{"formula": "Hg2Mg3S3Te2", "sg": "R3m, #160", "xc": "HISS", "volume [Å³ per atom]": 27.4}
{"formula": "Pd2PtAg", "sg": "R3m, #160", "xc": "DFT-r2SCAN", "volume [Å³ per atom]": 15.5}
{"formula": "RuGa2", "sg": "Fddd, #70", "xc": "rev-vdW-DF2", "volume [Å³ per atom]": 14.2}
{"formula": "Sr8In2Si", "sg": "Immm, #71", "xc": "DFT-r2SCAN", "volume [Å³ per atom]": 38.8}
{"formula": "Cs2MgNiBr6", "sg": "R-3m, #166", "xc": "r2SCAN+U+rVV10", "volume [Å³ per atom]": 30.1}
{"formula": "MgCd2MnTe4", "sg": "Pmm2, #25", "xc": "DFT-r2SCAN", "volume [Å³ per atom]": 34.0}
{"formula": "BiGa2AlN4", "sg": "Ama2, #40", "xc": "MACE-MPA-0 (machine-learned potential)", "volume [Å³ per atom]": 13.3}
{"formula": "Ag12ZnSn3", "sg": "P4/mmm, #123", "xc": "DFT-r2SCAN", "volume [Å³ per atom]": 18.3}
{"formula": "Ni5Cu7", "sg": "P3m1, #156", "case": "(0001) plane strained biaxially by +2.4%", "xc": "PET-OMat-S (machine-learned potential)", "volume [Å³ per atom]": 11.7}
{"formula": "TaRuNiCu", "sg": "Pmmm", "xc": "AM05", "volume [Å³ per atom]": 13.0}
{"formula": "Cu4Sn3SiP8", "sg": "C2, #5", "xc": "DFT-r2SCAN", "volume [Å³ per atom]": 20.1}
{"formula": "Ag2Au4Ga3", "sg": "Cmce", "xc": "DFT-r2SCAN", "volume [Å³ per atom]": 18.1}
{"formula": "MoRh2Al3", "sg": "P4/mmm, #123", "xc": "PET-MAD-S 1.6 (machine-learned potential)", "volume [Å³ per atom]": 13.9}
{"formula": "CaFe2C2", "sg": "Fddd, #70", "xc": "DFT-r2SCAN", "volume [Å³ per atom]": 11.0}
{"formula": "Bi2Te3", "sg": "R3m, #160", "xc": "r2SCAN+D4", "volume [Å³ per atom]": 35.7, "experiment": "Bi2Te3 (R-3m): volume 33.87 Å³/atom (diffraction)"}
{"formula": "RbCsHg2As2", "sg": "P-3m1, #164", "xc": "DFT-HSE06", "volume [Å³ per atom]": 34.2}
{"formula": "Fr3RbSe2", "sg": "P-4m2", "xc": "r2SCAN+rVV10", "volume [Å³ per atom]": 49.2}
{"formula": "MgTi3O4", "sg": "Cm, #8", "xc": "r2SCAN+U", "volume [Å³ per atom]": 10.7}
{"formula": "Tm6Ni2Ge", "sg": "Immm", "xc": "DFT-r2SCAN", "volume [Å³ per atom]": 22.9}
{"formula": "WRh5", "sg": "Amm2, #38", "xc": "DFT-r2SCAN", "volume [Å³ per atom]": 14.0}
{"formula": "RuIn3", "sg": "P42/mnm", "xc": "PBE+D3", "volume [Å³ per atom]": 22.4}
{"formula": "Pt3Zn", "sg": "I4/mmm, #139", "xc": "DFT-PBEsol", "volume [Å³ per atom]": 14.6, "experiment": "Pt3Zn (Pm-3m): volume 14.75 Å³/atom (diffraction)"}
{"formula": "Ti3Ir2Sn3", "sg": "P-62m", "xc": "DFT-r2SCAN", "volume [Å³ per atom]": 17.8}
{"formula": "C18H8N4O2", "sg": "C2/m, #12", "case": "6 GPa", "xc": "r2SCAN+D4", "volume [Å³ per atom]": 8.0, "experiment": "C18H8N4O2 (C2/m) at ambient pressure: volume 10.04 Å³/atom (296 K, diffraction)"}